Simulation summary

Task: estimate the r2SCAN result for SrAl₂O₄ (strontium aluminum oxide) (P6₃, No. 173).
Answer: mean atomic volume 13.7 A^3/atom
In the lab, SrAl2O4 (P63) shows a volume of 13.96 Å³/atom (diffraction).

Q: What does PBEsol give for B₂NAs (P4̄m2, No. 115)?
A: The mean atomic volume is 9.4 A^3/atom.

Task: estimate the r2SCAN result for LaPtIn2 (Cmcm).
Answer: mean atomic volume 24.9 A^3/atom

Task: estimate the r2SCAN result for BaInSnH (barium indium tin hydride) (P3m1, No. 156).
Answer: mean atomic volume 26.9 A^3/atom